At the r2SCAN with HSE06 band edges level, Al replacing Zn in Mg2Zn3SeS4 in No. 119 (site 2a at 0 0 0, in the growth that favours it most) shows an energy of defect formation with the Fermi level at the gap centre of -0.45 eV.
At the r2SCAN+rVV10 level, TbTiTaN4 in No. 61 (remark: 4f moments left out) shows a net magnetization of 0.00 μB/atom.
According to r2SCAN meta-GGA, antifluorite K2O in No. 225 has a volume per atom of 21.5 Å³ per atom. In the lab, it shows a volume of 22.22 Å³/atom (diffraction).
At the r2SCAN+rVV10 level, C15H10KNO5 in P21 shows an electron effective mass along the b axis of 3.3 m0 and an electron mass parallel to the a-axis of 15 m0.